DFT results

rhombohedral Ti2CrMo3 (No. 166) / GGA-PBEsol / bulk modulus 208 GPa
HP-LaPtSn / r²SCAN / bulk modulus 101 GPa
tetragonal Mg2NiAu4 (No. 139) / r²SCAN / bulk modulus 114 GPa
Ca2Pd6Sn (C2/m) / r²SCAN / bulk modulus 106 GPa
β′-CuZn / r²SCAN / bulk modulus 135 GPa; vs experimental value: bulk modulus 116.1 GPa (298 K, adiabatic, from single-crystal elastic constants, ultrasonic)
Zr2N2S (P-3m1) / r²SCAN+rVV10 / bulk modulus 172 GPa
hexagonal LiSr2CuSb2 (No. 187) / GGA-PBEsol / bulk modulus 45 GPa
cubic Li2AgAl (No. 216) / r²SCAN / bulk modulus 54 GPa
rhombohedral ScIn3Te6 (No. 146) / GGA-PBEsol / bulk modulus 49 GPa
orthorhombic MgScMoO4 (No. 74) / SevenNet-0 (machine-learned potential) (remark: doubtful: it relaxed to a cell whose proportions differ from the given one's by over 8%) / bulk modulus 124 GPa
Ca2AlF8 (C2/m) / GGA-PBEsol / bulk modulus 72 GPa
Bi2TeO6 (P21/c) / r²SCAN / bulk modulus 31 GPa
tetragonal niobium digermanide (NbGe2) (No. 139) / optB88-vdW / bulk modulus 123 GPa
orthorhombic CaFeGaO4 (No. 63) / r²SCAN+U / bulk modulus 121 GPa
CsYTe4 (P4/nbm) / r²SCAN+rVV10 / bulk modulus 31 GPa
orthorhombic lithium tetrahydridoborate / r²SCAN / bulk modulus 15 GPa; vs experimental value: bulk modulus 14.5 GPa
α-Zr(HPO4)2·H2O / r²SCAN+rVV10 / bulk modulus 24 GPa
Y12Ni6Au (Im-3) / r²SCAN / bulk modulus 58 GPa
triclinic Cs2S2O5 (No. 1) / GGA-PBEsol / bulk modulus 14 GPa
TaV4Mn5 (P4/mmm) / r²SCAN / bulk modulus 106 GPa
monoclinic TiRh4Pt4 (No. 8) / r²SCAN / bulk modulus 265 GPa
monoclinic Cs6TlGaSb4 (No. 8) / r²SCAN / bulk modulus 11 GPa
rhombohedral Sc4AgZn2Ga (No. 166) / r²SCAN / bulk modulus 85 GPa
TaNbC2 (P-6m2) / GGA-PBEsol / bulk modulus 261 GPa